Task: estimate the PBEsol+DMFT result for rhombohedral Mo2V3 (space group R-3m).
Answer: electronic specific heat coefficient 11.510 mJ/(mol K²)

Task: estimate the PBEsol+DMFT result for cubic RuCaBa2O6 (space group Fm-3m) (remark: not the ground state).
Answer: electronic specific heat coefficient 53.54 mJ/(mol K²)

Task: estimate the PBEsol+DMFT result for orthorhombic TcBaN3 (space group Cmcm).
Answer: electronic specific heat coefficient 4.800 mJ/(mol K²)

Q: What does PBEsol+DMFT give for tetragonal RuCaC (space group P4/nmm) (under an applied pressure of 3 GPa)?
A: The electronic specific heat coefficient is 3.987 mJ/(mol K²).

Task: estimate the PBEsol+DMFT result for Ti2WMoCo8 (space group P3m1).
Answer: electronic specific heat coefficient 86.88 mJ/(mol K²)

Q: What does PBEsol+DMFT give for PdNiCu3 (space group C2/c) (on the lattice of PdAuCu3)?
A: The electronic specific heat coefficient is 11.775 mJ/(mol K²).

Task: estimate the PBEsol+DMFT result for hexagonal Al6CoGe2 (space group P-6) (ε_[11-20] = -3%, uniaxial).
Answer: electronic specific heat coefficient 8.037 mJ/(mol K²)

Q: What does PBEsol+DMFT give for tetragonal ZnIr2Ti2 (space group P4/mbm)?
A: The electronic specific heat coefficient is 9.495 mJ/(mol K²).

Q: What does PBEsol+DMFT give for a thin (100)-oriented layer of CoZrHfAs (~10 Å thick, indexed on the ordered crystal's axes)?
A: The electronic specific heat coefficient is 9.792 mJ/(mol K²).

Q: What does PBEsol+DMFT give for cubic CrSi (space group Pm-3m)?
A: The electronic specific heat coefficient is 22.42 mJ/(mol K²).

Task: estimate the PBEsol+DMFT result for MoWIr2Co4 (space group Amm2) (1 + 1 superlattice).
Answer: electronic specific heat coefficient 32.240 mJ/(mol K²)

Task: estimate the PBEsol+DMFT result for orthorhombic Ir2TaTi3 (space group Cmmm).
Answer: electronic specific heat coefficient 8.070 mJ/(mol K²)

Task: estimate the PBEsol+DMFT result for cubic Ir5Ti (space group F-43m) (in the TiCo5 lattice).
Answer: electronic specific heat coefficient 13.980 mJ/(mol K²)

Task: estimate the PBEsol+DMFT result for triclinic PdPt2Ir3 (space group P-1).
Answer: electronic specific heat coefficient 17.034 mJ/(mol K²)

Q: What does PBEsol+DMFT give for hexagonal RuGe (space group P6/mmm)?
A: The electronic specific heat coefficient is 7.982 mJ/(mol K²).

Q: What does PBEsol+DMFT give for a (10-10) film of Y6MnSn2 (about 14 Å thick (on the ordered crystal's own axes))?
A: The electronic specific heat coefficient is 25.929 mJ/(mol K²).

Q: What does PBEsol+DMFT give for tetragonal NbHfN (space group P4/nmm)?
A: The electronic specific heat coefficient is 4.299 mJ/(mol K²).

Task: estimate the PBEsol+DMFT result for L12 Rh3Ta.
Answer: electronic specific heat coefficient 5.328 mJ/(mol K²)

Q: What does PBEsol+DMFT give for trigonal AlCoRh2 (space group P3m1)?
A: The electronic specific heat coefficient is 15.340 mJ/(mol K²).

Task: estimate the PBEsol+DMFT result for Co2B (space group I4/mcm) (at 5 GPa).
Answer: electronic specific heat coefficient 31.98 mJ/(mol K²)
In experiments on Co2B (I4/mcm) at ambient pressure, the Sommerfeld coefficient is 13.401 mJ/(mol K²).

Q: What does PBEsol+DMFT give for tetragonal Pt5NiTi (space group P4/mmm)?
A: The electronic specific heat coefficient is 33.908 mJ/(mol K²).

Task: estimate the PBEsol+DMFT result for orthorhombic Co2IrGeSi2 (space group Amm2).
Answer: electronic specific heat coefficient 12.384 mJ/(mol K²)

Task: estimate the PBEsol+DMFT result for tetragonal ZnPd2Co (space group P4mm).
Answer: electronic specific heat coefficient 71.28 mJ/(mol K²)

Task: estimate the PBEsol+DMFT result for tetragonal RuGdSi (space group P4/nmm).
Answer: electronic specific heat coefficient 4.794 mJ/(mol K²)

Task: estimate the PBEsol+DMFT result for ScCoC2 (space group Amm2).
Answer: electronic specific heat coefficient 4.784 mJ/(mol K²)

Task: estimate the PBEsol+DMFT result for delafossite CoPdO2 (space group R-3m) (ε_[0001] = -1%, uniaxial).
Answer: electronic specific heat coefficient 1.388 mJ/(mol K²)
In experiments on unstrained CoPdO2 (R-3m), the Sommerfeld coefficient is 1.28 mJ/(mol K²).

Q: What does PBEsol+DMFT give for monoclinic CoTi2Sb (space group P2_1/m)?
A: The electronic specific heat coefficient is 9.756 mJ/(mol K²).

Q: What does PBEsol+DMFT give for half-Heusler RuZrSb?
A: The electronic specific heat coefficient is 10.167 mJ/(mol K²).

Q: What does PBEsol+DMFT give for monoclinic Al5NiCo (space group Cm)?
A: The electronic specific heat coefficient is 10.689 mJ/(mol K²).

Task: estimate the PBEsol+DMFT result for tetragonal Al2NiTi (space group P4/mmm).
Answer: electronic specific heat coefficient 5.764 mJ/(mol K²)

Task: estimate the PBEsol+DMFT result for tetragonal SnV2 (space group I4/mmm) (under an applied pressure of 6 GPa).
Answer: electronic specific heat coefficient 6.714 mJ/(mol K²)

Q: What does PBEsol+DMFT give for a (010)-oriented surface of orthorhombic Ni5Ge (space group Cmmm) (thickness t = 10.4 Å)?
A: The electronic specific heat coefficient is 55.296 mJ/(mol K²).